Calculated properties

Compound; Symmetry; Case; Functional; V/N [Å3/atom]; lab value
MgB4; Pnma, No. 62; (001) plane strained biaxially by +1.2%; r2SCAN; 9; unstrained MgB4 (Pnma): volume = 9.04 Å³/atom (diffraction)
SrLaCu4Si4; Cmmm, No. 65; -; PET-OMAD-S (machine-learned potential); 17; -
alpha-Ga2O3; R-3c; -; r2SCANh; 10; Ga2O3 (C2/m): volume = 10.44 Å³/atom (273 K, diffraction)
CaPdZn2Ga; Imm2; -; r2SCAN; 19; -